| formula | space group | system | experimental value | method | remark | highest zone-center phonon [cm-1] |
|---|---|---|---|---|---|---|
| HgAt | F$\bar{4}$3m | - | - | PET-MAD-S 1.6 (machine-learned potential) | without LO-TO splitting | 50 |
| Tl$_2$Al$_3$P$_3$S$_3$ | Pmm2 | - | - | PET-OMat-S (machine-learned potential) | without LO-TO splitting | 435 |
| AgIn$_2$PSe$_2$ | I$\bar{4}$m2 | +1% equibiaxial strain in (001) | - | DFT-LDA | without LO-TO splitting | 316 |
| Cs$_2$Sr$_2$(CO$_3$)$_3$ | I2$_1$3 | - | - | r2SCAN meta-GGA | without LO-TO splitting | 1487 |
| ordered Mg$_{0.2}$Hg$_{0.8}$S$_{0.6}$Se$_{0.4}$ | R3m | - | - | MACE-MPA-0 (machine-learned potential) | without LO-TO splitting | 311 |
| TiAu$_2$Sn | P4/mmm | - | - | HSE06 hybrid DFT | without LO-TO splitting | 225 |
| RaAg2Cl6 | Immm | - | - | PET-MAD-S 1.6 (machine-learned potential) | without LO-TO splitting | 289 |
| TaNiGe$_2$ | P4/mmm | - | - | GGA-PBEsol | without LO-TO splitting | 198 |
| In$_3$MoO$_7$ | P2$_1$ | - | - | r2SCAN+U | without LO-TO splitting | 894 |
| Cd$_2$Zr$_3$O$_8$ | C2/m | - | - | PBE0 | without LO-TO splitting | 666 |
| HfSnF$_6$ | Fm$\bar{3}$m | - | - | r2SCAN meta-GGA | has imaginary modes; without LO-TO splitting | 618 |
| Mo$_5$Ir$_4$Ni | P4/mmm | - | - | GGA-PBEsol | without LO-TO splitting | 255 |
| PdAgGa$_2$ | P4/mmm | - | - | HSE06 hybrid DFT | without LO-TO splitting | 179 |
| trimanganese tetroxide | I4$_1$/amd | - | highest zone-centre phonon = 660 cm⁻¹ (tetragonal spinel, single crystal, 300 K, Raman scattering) | vdW-DF3-opt2 | without LO-TO splitting | 593 |
| MoAs2 | C2/m | at 5 GPa | - | PET-OMAD-S (machine-learned potential) | without LO-TO splitting | 316 |